{"formula": "zinc telluride", "case": "at a pressure of 2 GPa", "experimental value": "ZnTe (zincblende, F-43m) at ambient pressure: hole mass = 0.6 m_e", "xc": "LAK", "hole mass (harmonic mean over directions) [m_e]": 0.239}
{"formula": "Ti2Al3B4", "sg": "P3m1", "xc": "r²SCAN", "net moment [μB per atom]": 0.00}
{"formula": "Ni2MnAl", "sg": "Fm-3m", "xc": "PBE", "largest atomic moment [μB]": 3.28, "magnetisation [T]": 0.99, "size of the spin polarisation at Fermi level [%]": 31, "lead of parallel spins over the best other order [meV per magnetic atom]": 70}
{"formula": "CsRuF3", "sg": "P4/mmm", "xc": "r²SCAN", "largest atomic moment [μB]": 2.75, "magnetisation [T]": 0.00, "lead of parallel spins over the best other order [meV per magnetic atom]": -209}
{"formula": "MnPdTe2(11-20)", "sg": "P-3m1", "case": "6.2 Å thick film", "xc": "PW91", "net moment [μB per atom]": 0.84}
{"formula": "vacancy-ordered double perovskite cesium tin(IV) chloride", "sg": "Fm-3m", "experimental value": "volume = 30.77 Å³/atom (diffraction)", "xc": "PBEsol", "volume [Å³ per atom]": 30.8}
{"formula": "Hg2ICl", "sg": "I4mm", "xc": "HSE06", "calculated least direct gap [eV]": 3.38}
{"formula": "α-titanium", "sg": "P6_3/mmc", "experimental value": "resistivity = 42 μΩ cm (293 K, handbook value)", "xc": "PBEsol", "resistivity at 300 K [μΩ cm]": 52.0}